DFT results

Task: estimate the r2SCAN result for theta-AlF3.
Answer: pressure derivative of the highest mode frequency 9.0 cm-1/GPa, Grüneisen parameter of the highest-frequency mode 1.36, minimum mode Grüneisen parameter γ_min (ω ≥ 50 cm-1) -14.8 and B 119 GPa
In experiments on AlF3 (R-3c), the bulk modulus is 53.06 GPa (powder, 295 K, diamond-anvil X-ray diffraction).

Task: estimate the r²SCAN+U result for ZrMnSr2O6 (No. 225).
Answer: highest-frequency O NQR line 1.02 MHz

Task: estimate the r2SCAN result for Al5Ir4Ti (No. 123).
Answer: bulk modulus B 198 GPa

Q: What does r2SCAN give for Al2PbO4 (No. 40)?
A: The bulk modulus B is 74 GPa.

Task: estimate the r2SCAN result for TiMnLa2S6 (No. 14).
Answer: m*_DOS (electrons) 5.0 m_0, effective DOS Nc (T = 300 K) 2.8e+20 per cm³, energy difference from the first conduction band to the next with the same spin 0.00 eV, hole effective mass 3.1 m_0, hole DOS effective mass 2.5 m_0 and effective valence band density of states (300 K) 9.9e+19 per cm³

Task: estimate the PBEsol + SOC result for PaO2 (No. 225).
Answer: Drude plasma frequency 2.8 eV, Fermi-surface rms of the electron group velocity 0.19 ×10⁶ m/s, Fermi-level density of states g(EF) summed over spin 1.10 per eV per atom, Eliashberg coupling constant λ 0.35, transport e-ph coupling strength (λtr) 0.41 and median phonon energy weighted by α_tr²F(ω)/ω 42 meV

Task: estimate the r2SCAN result for TaAg3F8 (No. 15).
Answer: G 6.1 GPa, Young modulus 17.8 GPa, Poisson's ratio ν 0.45, ρ_calc 6.64 g cm⁻³, bulk modulus 47.0 GPa and universal anisotropy 10

Task: estimate the r2SCAN result for Pt2Ni3Fe3 (No. 47).
Answer: nearest-neighbour bond length d(Fe–Ni) 2.58 Å and nearest-neighbour bond length d(Ni–Pt) 2.58 Å

Q: What does r²SCAN+U give for A-site-ordered perovskite Ti4Cu3SrO12?
A: The ρ_calc is 5.34 g cm⁻³ and the energy above the lowest-energy combination of other phases is 10 meV/atom.

Q: What does r²SCAN+rVV10 give for SbF5 (No. 15)?
A: The net spin moment is 0.00 μ_B/atom.

Task: estimate the r²SCAN+rVV10 result for MnMg3Te4 (No. 31).
Answer: volume 32.9 Å3/atom

Task: estimate the HSE06 result for HfGeO4 (No. 141).
Answer: calculated direct band gap 6.26 eV, calculated energy gap including spin-orbit interaction 6.26 eV and calculated lowest direct energy gap with spin–orbit effects 6.26 eV

Q: What does r²SCAN with HSE06 band edges give for a H interstitial defect in W2Sr3O9 (No. 15) (growth conditions giving the lowest defect formation energy)?
A: The defect formation energy with EF halfway between the VBM and CBM is -0.09 eV.

Task: estimate the r2SCAN result for ZnCuSe2 (No. 122).
Answer: ρ_calc 5.56 g cm⁻³, energy above the lowest-energy combination of other phases 56 meV/atom, cohesive energy (E_coh) 3.08 eV atom⁻¹ and density of states at the Fermi energy 0.73 per eV per atom

Task: estimate the r2SCAN result for PtMo3Ta4 (No. 47).
Answer: average Bader volume of Ta 14.8 Å3, average Bader volume of Mo 17.5 Å3 and average Bader volume of Pt 21.1 Å3

Q: What does HSE06 give for Ba2CaMoO6 (C2/m)?
A: The enthalpy of formation is -2.72 eV atom⁻¹.